In experiments on CrB (I41/amd), the density is 6200 kg/m³, or 6.2 g/cm³ (tetragonal). In experiments on CrB (Cmcm), the volume is 8.55 Å³/atom (diffraction) and the bulk modulus is 269 GPa (powder, X-ray diffraction under hydrostatic compression). Calculations on tetragonal chromium monoboride [I4_1/amd] with r2SCAN yield a volumetric expansion from zero-point vibrations relative to the static lattice of 0.93 % of volume, a mean atomic volume Vat (T = 300 K) of 8.34 Å³/atom, a density at 300 K of 6.25 g/cm^3, a bulk modulus K0 in the static approximation of 259 GPa, a bulk modulus at 0 K of 247 GPa and a bulk modulus at 300 K of 243 GPa.